Computed values

According to r2SCAN+D4, a 2D sheet of ordered InTe0.5Se0.5 [Cm, No. 8] (2 layers) has a cleavage energy E_cl of 0.3 J/m². According to r2SCAN+rVV10, the (100) face of La2Se2S [Cmc2_1, No. 36] (top layer La2Se2S, then La2Se2S) has a mean of the two principal surface stresses (tension positive) of 0.1 N/m. At the r2SCAN+rVV10 level, CdSnSbP [I212121] (at 600 K) shows a median mean free path of heat carriers of 91 nm, a κ-weighted median phonon speed of 1.9 km/s and a median lifetime of the phonons responsible for heat conduction of 44 ps. According to r2SCAN + spin-orbit coupling, electrons in HgZnSe2 [Pna21] (remark: The undoped crystal's own electrons and holes change the coefficient by 10 μV/K or more up to 10¹⁸ per cm³ at 900 K, and the second set's often at heavier doping and lower temperature too. Those values hang on the gap, and on giving electrons and holes the same relaxation time. r2SCAN usually makes a gap too narrow. HSE06 gives these bands a gap of 0.97 eV) has a maximum PF/τ at 600 K of 2.5 ×10¹⁰ W/(m K² s) and a maximum PF/τ at 900 K of 4.6 ×10¹⁰ W/(m K² s). According to DFT-r2SCAN, Mn3W [Cmcm, No. 63] has a mean atomic volume of 14 Å³/atom. At the PET-OMAD-S (machine-learned potential) level, IrPt [P4/nmm] shows a B_0 of 305 GPa. When Ir0.5Pt0.5 (fcc solid solution, Fm-3m) is measured, the bulk modulus is 321 GPa (300 K, synchrotron XRD in diamond anvil cell). At the r2SCAN+rVV10 level, CmBr3·6H2O [P2/c] shows a size of the spin moment μ_S per curium atom with spin-orbit interaction included of 6.33 Bohr magnetons and a net spin magnetisation including spin-orbit coupling of 6.84 μB per formula unit. According to DFT-r2SCAN, a Ge_Sn[0] center in ordered Sn0.125Ge0.75Si0.125 [Amm2, No. 38] (32-atom cell) has an average outward movement of the atoms coordinating the defect site of -0.128 angstrom and a maximum host-atom displacement of 0.130 angstrom. According to DFT-r2SCAN, ScMnY2S6 [P2_1/c, No. 14] (remark: without LO-TO splitting) has a maximum zone-center phonon frequency (no LO-TO splitting) of 343 cm-1. According to r2SCAN+rVV10, the tetragonal ZrO2 (100)/monoclinic Sr2B2O5 (101) interface has an interface separation energy of 1.55 J/m², a minimum distance across the interface d_min of 2.22 angstrom and an interface dipole potential step ΔV of 3.32 eV. At the DFT-r2SCAN level, YPd9In2 [P4/mmm] shows a modulus of rigidity (G) of 44.2 GPa, a Young's modulus of 121 GPa, a transverse contraction ratio of 0.37, a D_calc of 10.8 g/cm3, a bulk modulus (K) of 151 GPa and a universal anisotropy of 1.9. At the r2SCAN+rVV10 level, C16H16CoN2O4 [P-1, No. 2] shows a mean Bader atomic volume of nitrogen of 13.0 Å³, a mean Bader atomic volume of hydrogen of 6.2 Å³, a mean Bader atomic volume of cobalt of 9.8 Å³, a mean Bader atomic volume of carbon of 9.2 Å³ and a mean Bader atomic volume of oxygen of 15.6 Å³. At the DFT-r2SCAN level, Ba3Ru2O12 [C2/m, No. 12] shows a mean atomic volume of 18 Å³/atom. According to DFT-PBEsol, ZrLa2O5 [Pnma, No. 62] has a modulus of rigidity (G) of 62 GPa and a Young's modulus of 162 GPa. According to DFT-HSE06, Mn3LiS4F2 [P-3m1, No. 164] has a theoretical energy gap for one spin direction of 2.03 eV. According to r2SCAN+rVV10 and r2SCAN, K3WOS4H [Pmn2_1, No. 31] has a highest electromechanical coupling k² in the thickness-shear mode of 1.2 %, a largest effective e_31 of a substrate-clamped film of 0.11 C/m² and a max. energy harvesting FoM of 0.24 GPa. According to DFT-r2SCAN, InAgGe2O6 [C2/c, No. 15] has a bulk modulus (K) of 89.7 GPa. At the MACE-MPA-0 (machine-learned potential) level, GaFeCu2Se4 [I-42m, No. 121] shows a polycrystalline shear modulus in the Voigt-Reuss-Hill approximation of 21.63 GPa, an aggregate Young's modulus Y (VRH) of 58.13 GPa, a single-crystal elastic constant C11 of 80.91 GPa, a single-crystal elastic constant C12 of 54.27 GPa, a single-crystal elastic constant C13 of 53.08 GPa and a single-crystal elastic constant C33 of 76.20 GPa. At the DFT-r2SCAN level, Pt2Ba6S [R-3, No. 148] shows an ε_2 at 0.5 eV excluding the intraband (Drude) term of 26, an ε_2 at 0.75 eV excluding the intraband (Drude) term of 18, an ε_2 at 1 eV excluding the intraband (Drude) term of 14, an ε_2 at 1.25 eV excluding the intraband (Drude) term of 11, an ε_2 at 1.5 eV excluding the intraband (Drude) term of 8.5 and an ε_2 at 2 eV excluding the intraband (Drude) term of 4.6. According to DFT-r2SCAN, Ga3Sc3Si [Imm2, No. 44] has a density of states at the Fermi level of 0.54 per eV per atom. According to DFT-r2SCAN, AlCdPt2 [P4/mmm, No. 123] has a mean atomic volume of 16 Å³/atom. According to DFT-r2SCAN, CrTaSi4 [C2/m, No. 12] has a bare intraband plasma frequency ħω_p of 3.81 eV, a lowest principal unscreened plasma frequency of 2.76 eV, a lowest plasmon energy of 21.30 eV, a solar absorptance at zero transmittance of 52 %, a fraction of daylight transmitted by a 10-nm-thick film of 19 % and a hyperbolic bandwidth of 0.00 eV. According to DFT-r2SCAN, RbBe2F5 [C2] has a total (electronic + ionic) dielectric constant of 5. At the r2SCAN+U level, Ce2AtBr5 [Pm, No. 6] shows a theoretical minimum vertical gap between the valence and conduction bands of 1.76 eV and a theoretical band gap including spin-orbit coupling of 1.28 eV.